Calculated properties

At the r²SCAN+SOC level, In4Se3 [#58] (remark: The undoped crystal's own electrons and holes change the coefficient by 10 μV/K or more up to 10¹⁸ per cm³ at 600 K and up to 10¹⁹ at 900 K, and the second set's often at heavier doping and lower temperature too. Those values, of which some even have their sign reversed, hang on the gap, and on giving electrons and holes the same relaxation time. r2SCAN usually makes a gap too narrow. HSE06 gives these bands a gap of 0.59 eV) shows an intrinsic carrier concentration at room temperature of 1.4e+15 cm⁻³, an intrinsic carrier concentration at 600 K of 2.3e+17 cm⁻³ and an intrinsic carrier concentration at 900 K of 1.9e+18 cm⁻³.
According to r²SCAN, La7Te [#63] has a formation enthalpy of -0.42 eV/atom.
At the GGA-PBEsol level, ZnPt2Rh [#123] shows a density of states N(E) averaged over approximately E_F ± 0.2 eV of 0.788 states/eV per atom, an average band velocity magnitude at E_F of 4.309 10⁵ m/s, a modulus of rigidity (Hill average) of 86.93 GPa, a VRH Young's modulus of 233.2 GPa, a stiffness matrix element C11 of 313.5 GPa and a stiffness matrix element C12 of 229.9 GPa.
According to r²SCAN+rVV10, BaYAuTe3 [Pnma] has a theoretical E_g^dir of 0.86 eV and a theoretical SOC-corrected band gap of 0.70 eV.
According to r²SCAN shifted to the HSE06 gap, IrHfYO6 [#163] has a theoretical absorption onset energy minus bandgap of 0.02 eV, a direct absorption onset at α = 10 μm⁻¹ of 1.54 eV and an ideal solar conversion efficiency of a 0.5 micron thick PV cell without phonon-assisted absorption of 30.4 %.
According to r²SCAN, Sn4Ir4Ca3 [#217] has a C11 of 135 GPa, a C12 of 99.0 GPa and a C44 of 38.5 GPa.
At the LDA level, Cu2SiS3 [#36] (remark: doubtful: it includes the strain energy of another functional's geometry) shows a formation enthalpy of -0.55 eV/atom.
According to r²SCAN+U, V2CaO4 [#1] has a magnetic moment of 0.38 μ_B/atom.
According to HSE, MgCd3Se2Te2 [#156] has a theoretical band gap of 1.36 eV.
According to HSE, Ir2Fe [#141] has a theoretical band gap of 0.00 eV.
According to revM06, AgAlTe2 [I-42d] has a theoretical band gap of 3.58 eV. Measurements on AgAlTe2 (I-42d) find a band gap of 2.35 eV.
At the r²SCAN+rVV10 level, Ge3Te2Se [#156] (temperature: 600 K) shows a phonon thermal conductivity in the a direction inside one 100 nm grain of 1.2 W/m-K, a b-axis κ_ph within one 100 nm crystallite of 1.2 W/m-K and a grain-interior phonon thermal conductivity parallel to c at 100 nm grain size of 0.61 W/m-K.